At the r2SCAN level, GaEu3O6 [Cmc2_1] shows a mean atomic volume of 14.1 A^3/atom. Experiment gives it a volume of 14.07 Å³/atom (diffraction).

According to HSE06, C13H11ClO4 [P-1] has a theoretical minimum vertical gap between the valence and conduction bands of 3.52 eV and a theoretical band gap with SOC of 3.19 eV.

According to r2SCAN+rVV10 with HSE06 band edges, IGZO(11-20) [R3m] on strontium sulfide (100) [Fm-3m] has a valence band discontinuity ΔEv (positive if higher in InGaZnO4) of -0.910 eV and a conduction band discontinuity ΔEc (positive if higher in InGaZnO4) of -1.34 eV.

At the r2SCAN+SOC level, ordered RuSe0.5S1.5 [P2_1] (remark: The undoped crystal's own electrons and holes change the coefficient by 10 μV/K or more up to 10¹⁸ per cm³ at 600 K and up to 10²⁰ at 900 K, and the second set's often at heavier doping and lower temperature too. Those values, of which some even have their sign reversed, hang on the gap, and on giving electrons and holes the same relaxation time. r2SCAN usually makes a gap too narrow. HSE06 gives these bands a gap of 1.45 eV) shows a S (undoped, τ ∝ 1/DOS, 600 K) of -542 uV/K and a S (undoped, τ ∝ 1/DOS, 900 K) of -344 uV/K.